filled skutterudite SrFe4Sb12: calculated and measured properties

Lattice constant a
- calculated, GGA-PBE: 9.218 Å
- measured: 9.177 Å (powder X-ray diffraction)

Band gap
- calculated, r²SCAN: 0.00 eV
- calculated, GGA-PBE: 0.00 eV
- calculated, r²SCAN+rVV10: 0.00 eV
- calculated, RPBE: 0.00 eV
- measured: 0 eV (filled skutterudite, a metal, no gap)

Bulk modulus
- calculated, r²SCAN: 63 GPa
- measured: 91 GPa (filled skutterudite, 300 K, high-pressure synchrotron powder XRD)